AlCuLa2 [Pmm2, #25] by PBEsol (remark: without LO-TO splitting) -> highest zone-center phonon 249 cm-1
Er2Ni2Al [Immm], dilute Ru solute by r²SCAN (remark: it replaces Ni; with a chemical potential of -0.87 eV for the replaced atom) -> heat of solution from its element -0.91 eV
Cd8SSe7 [P3m1] by Stillinger-Weber (force field) -> volume 27.3 Å³/atom
orthorhombic Bi2Se3, at 300 K by r2SCAN+rVV10 -> frequency below which heat is carried (50%) 24 cm-1, frequency below which heat is carried (90%) 82 cm-1
La6S5 [C2/m, #12] by r2SCAN+rVV10 -> resistivity times mean free path along worst axis 36.8 ×10⁻¹⁶ Ω m²
SnTiS2Te2 [C2, #5] by HSE06 -> formation energy -0.58 eV/atom
2H-MoTe2 [P63/mmc], at 3 GPa by r2SCAN+rVV10 -> lowest optical phonon at the zone centre (negative if imaginary) 32.80 cm⁻¹, mean lattice thermal conductivity at 300 K 19.39 W/(m K), lattice thermal conductivity across the c axis at 300 K 26.03 W/(m K), lattice thermal conductivity along the c axis at 300 K 6.115 W/(m K), mean lattice thermal conductivity at 300 K with a single isotope of each element 20.97 W/(m K) [experimental value: MoTe2 (P63/mmc) at ambient pressure: thermal conductivity 2.5 W/(m K) (single crystal, along c, 300 K, TDTR), thermal conductivity 19 W/(m K) (single crystal, in the basal plane, 300 K, beam-offset TDTR)]
Na3SiS3 [P21/c, #14] by r²SCAN -> electron density of states mass 0.70 m_e, effective density of conduction states at 300 K 1.5e+19 per cm³, distance to the next conduction band 0.22 eV, hole mass 1.2 m_e, hole density of states mass 1.5 m_e, effective density of valence states at 300 K 4.6e+19 per cm³
AlIrRuHf [F-43m, #216], valence-band holes by HSE06 + SOC -> Seebeck coefficient at 600 K (doping 1e+18 per cm³) 282 μV/K, Seebeck coefficient at 600 K (doping 1e+19 per cm³) 249 μV/K, Seebeck coefficient at 600 K (doping 1e+20 per cm³) 102 μV/K
Nb3O7F [Cmmm] by r²SCAN -> electron mass (along a) 0.26 m_e, electron mass (along c) 0.68 m_e
BaMnRhP2 [I-4m2] by AM05 -> volume 18.6 Å³/atom
In2Pt2Pd5 [C2/m, #12] by r²SCAN -> mean Bader basin volume (Pd) 16.0 Å³, mean Bader basin volume (Pt) 17.9 Å³, mean Bader basin volume (In) 14.2 Å³
Zr3HfO [Pm-3m, #221] by r²SCAN -> states at the Fermi level 0.68 per eV per atom
C4H6BCrF5N2 [C2/c, #15] by r2SCAN+rVV10 -> nearest neighbours (C–H) 1.09 Å, nearest neighbours (C–N) 1.15 Å, nearest neighbours (B–F) 1.39 Å, nearest neighbours (Cr–F) 1.95 Å
InPt4Ti [Cmcm, #63] by r²SCAN -> quadrupole coupling size (In) 300 MHz, highest NQR line (In) 50.0 MHz
ScCl3 [P21/c], at 8 GPa by PET-OMat-S+D3(BJ) (machine-learned potential) -> volume 18.8 Å³/atom [experimental value: ScCl3 (R-3) at ambient pressure: volume 26.11 Å³/atom (293 K, diffraction)]
Bi2Cu(SeO3)4 [P21/c] by HSE06 -> theoretical band gap 3.86 eV
Ti2AlC(0001)/ScAuSn(110) by r2SCAN+rVV10 -> shortest distance across 2.71 Å, interface dipole 0.559 eV
YOF [Pnma, #62], Va_{O} center by DD-RSH-CAM -> transition level above valence band (+2/+1) 4.84 eV, transition level below conduction band (+2/+1) 3.67 eV, transition level above valence band (+1/0) 5.71 eV, transition level below conduction band (+1/0) 2.80 eV
AlGaCu2S4 [I-4, #82] by Meep, on r2SCAN with the gap of HSE06 -> wire-grid extinction ratio at 193 nm 35.6 dB, wire-grid transmittance at 193 nm 22 %
4H-SiC, pair made of a F dopant on a C site and a vanadium dopant on a Si site by HSE06 (remark: F_C–V_Si(+4) may not be converged) -> net spin moment (charge +4) 0 μB
ZrURa2O6 [Fm-3m, #225] by r2SCAN+U -> nearest neighbours (Zr–O) 2.11 Å, nearest neighbours (U–O) 2.25 Å, nearest neighbours (Ra–O) 3.09 Å
Cu2PtIr [R-3m, #166] by r²SCAN -> states at the Fermi level per eV per atom of its element (Ir 5d) 1.69, states at the Fermi level per eV per atom of its element (Pt 5d) 0.75, states at the Fermi level per eV per atom of its element (Cu 3d) 0.36
VUB2O6 [R-3, #148], temperature: 300, grain: 50 by Boltzmann equation in PET-OMat, on a structure that the potential relaxed and DFT didn't -> mean lattice thermal conductivity in grains of 50 nm at 300 K by the Boltzmann equation in a learned potential 3.90 W/(m K)
LaRhAg [Cmcm] by r²SCAN -> reflectance (450 nm) 48 %, reflectance (550 nm) 48 %, reflectance (633 nm) 54 %, reflectance (650 nm) 55 %
PbYCuTe3 [Cmcm] by r2SCAN+rVV10 shifted to the HSE06 gap -> theoretical onset above band gap 0.67 eV, onset of direct absorption at 10 per μm 2.25 eV, direct absorption at 589 nm 5.2 per μm, efficiency of an ideal solar cell 0.5 μm thick by direct absorption 15.7 %
RbCsSiTeSeS [C2/m, #12] by r2SCAN+rVV10 -> electron mass (at 11° from [101]) 0.87 m_e, electron mass (along b) 1.1 m_e, electron mass (at 11° from [10−1]) 2.2 m_e
2H-LaBr2, at 300 K by r2SCAN+rVV10 -> lattice thermal conductivity within one 100 nm grain (a) 4.4 W/(m K), lattice thermal conductivity within one 100 nm grain (b) 4.4 W/(m K), lattice thermal conductivity within one 100 nm grain (c) 0.61 W/(m K)
RhFe3(210) slab [P4/mmm, #123] by r²SCAN -> surface energy 2.53 J/m2
InLa3S6 [Cmc21, #36] by r2SCAN+rVV10 and r2SCAN -> hole Frohlich coupling 2.65, hole polaron binding 98 meV, hole polaron mass 3.4 m_e, mean longitudinal polar phonon 36 meV
Ba2OF2 [Ibam] by r²SCAN -> distance to the next valence band 0.00 eV
double perovskite MoCaSr2O6(010) slab, terminated by O over O and Sr, from the bulk band edges by HSE06 -> surface electron affinity 3.55 eV